Within DFT-r2SCAN, tetragonal Ho2VO4(PO4) in I-4m2, No. 119 is found to have a compression modulus of 151 GPa.
tetragonal TaRuCo2 in P4/mmm, No. 123 was studied in SevenNet-l3i5 (machine-learned potential), where its compression modulus equals 221 GPa.
Within DFT-PBEsol, B2 AlIr in Pm-3m is found to have a compression modulus of 249 GPa.
cubic La4PTe3 in Pm-3m, No. 221 was studied in DFT-PBEsol, where its compression modulus equals 66 GPa.
Within GFN1-xTB (tight binding), Al6P2NAs3 in P31m is found to have a compression modulus of 71 GPa.
trigonal Eu2C6S in P-3m1, No. 164 was studied in DFT-r2SCAN, where its compression modulus equals 121 GPa.
rock-salt ScS was studied in DFT-PBEsol, where its compression modulus equals 111 GPa.
Within DFT-PBE, hexagonal HfRu2Be3 in P6/mmm, No. 191 is found to have a compression modulus of 173 GPa.
Sm3B4N in R-3m was studied in DFT-PBE, where its compression modulus equals 150 GPa.
Within DFT (LDA), rock-salt CaS is found to have a compression modulus of 68 GPa. As measured, it has a bulk modulus of 64 GPa (high-pressure equation of state).
Within PET-OMAD-S (machine-learned potential), θ-TaN in P-6m2 is found to have a compression modulus of 315 GPa. When TaN (P-6m2) is measured, the bulk modulus is 369 GPa (powder, synchrotron XRD in a diamond anvil cell to 41 GPa).
Within DFT-PBEsol, rhombohedral NaTaN2 in R-3m, No. 166 is found to have a compression modulus of 144 GPa.
Ca2AgBi in P21/m was studied in r2SCAN+rVV10, where its compression modulus equals 42 GPa.
hexagonal BaScGeH in P-6m2, No. 187 was studied in PET-MAD-S 1.6 (machine-learned potential), where its compression modulus equals 49 GPa.
YScInN3 in P3m1 was studied in PET-MAD-S 1.6 (machine-learned potential), where its compression modulus equals 173 GPa.
Within DFT-r2SCAN, cubic Li3TaS4 in P-43m, No. 215 is found to have a compression modulus of 12 GPa.
Within DFT-r2SCAN, orthorhombic CsCuZrSe3 in Cmcm, No. 63 is found to have a compression modulus of 37 GPa.
Within PET-OMat-S (machine-learned potential), tetragonal Zr2TaWN2 in P4mm, No. 99 is found to have a compression modulus of 136 GPa.
Pt2CuAl6 in I4/mmm was studied in DFT-r2SCAN, where its compression modulus equals 128 GPa.
Mg8Sn3Si in Pm-3m was studied in DFT-PBEsol, where its compression modulus equals 46 GPa.
tetragonal Ti2TaAl5 in P4/mmm, No. 123 was studied in PET-OMAD-S (machine-learned potential), where its compression modulus equals 112 GPa.
Ta2CuAl5 in P4/mmm was studied in PET-OMAD-S (machine-learned potential), where its compression modulus equals 126 GPa.
Within DFT-PBEsol, rhombohedral ZrVWC2 in R3m, No. 160 is found to have a compression modulus of 243 GPa.
Within DFT (LDA), NaCl-type LiBr is found to have a compression modulus of 34 GPa. Experimentally, it has a bulk modulus of 23.8 GPa (rocksalt, 293 K).
Within DFT-PBEsol, zinc-blende GaSb is found to have a compression modulus of 51 GPa. In the lab, GaSb (F-43m) shows a bulk modulus of 56.35 GPa (298 K, ultrasonic wave velocities).
Within PET-OMAD-S (machine-learned potential), defect chalcopyrite HgIn2Te4 in I-4, No. 82 is found to have a compression modulus of 23 GPa. Experiment gives HgIn2Te4 (defect stannite, I-42m) a bulk modulus of 29.9 GPa (single crystal, ultrasonic pulse superposition).
tetragonal TiNbRu2 in P4/mmm, No. 123 was studied in DFT-PBEsol, where its compression modulus equals 245 GPa.
Within DFT-r2SCAN, tetragonal NaNH2 in I-4, No. 82 is found to have a compression modulus of 12 GPa.
Within PW91, trigonal InAlAsSb in P3m1, No. 156 is found to have a compression modulus of 49 GPa.
L12 Pd3Sn in Pm-3m, No. 221 (in the unit cell of Pd3Pb) was studied in DFT-PBEsol, where its compression modulus equals 137 GPa.
tetragonal HfSnS4 in I-4, No. 82 was studied in PET-OMAD-S (machine-learned potential), where its compression modulus equals 12 GPa.
Within DFT-PBEsol, half-Heusler YAuPb is found to have a compression modulus of 82 GPa.